First-principles data

## FrK₂CrO₄ (space group I4̄2m, tetragonal)
r²SCAN + spin-orbit coupling results
spin magnetisation: 0.07 T

## Ta₂Fe₇ (space group Fmmm, orthorhombic)
r²SCAN + spin-orbit coupling results
spin magnetisation: 1.52 T

## filled β-manganese Mo₃Co₂N
r²SCAN + spin-orbit coupling results
spin magnetisation: 0.47 T

## ZnCr₂F₁₂ (space group P1̄, triclinic)
r²SCAN + spin-orbit coupling results
spin magnetisation: 0.13 T

## HgTi₂I₆ (space group C2/m, monoclinic)
r²SCAN + spin-orbit coupling results
spin magnetisation: 0.06 T

## FeNi₄ (space group Immm, orthorhombic)
r²SCAN + spin-orbit coupling results
spin magnetisation: 1.23 T
expt.: FeNi4 (cubic, Fm-3m): saturation magnetisation = 1 T (298 K)

## BaCoZnGa₂ (space group P4/mmm, tetragonal)
r²SCAN + spin-orbit coupling results
spin magnetisation: 0.10 T

## Y2Fe3Ru (space group P63/mmc)
r²SCAN + spin-orbit coupling results
spin magnetisation: 0.78 T

## LaCo2As2 (space group P4/nmm)
r²SCAN + spin-orbit coupling results
spin magnetisation: 0.14 T
expt.: LaCo2As2 (I4/mmm): net moment = 0.176 μB/atom (with 1.98 Co atoms per formula unit, at 10 K, from the magnetisation in a field, on a polycrystal)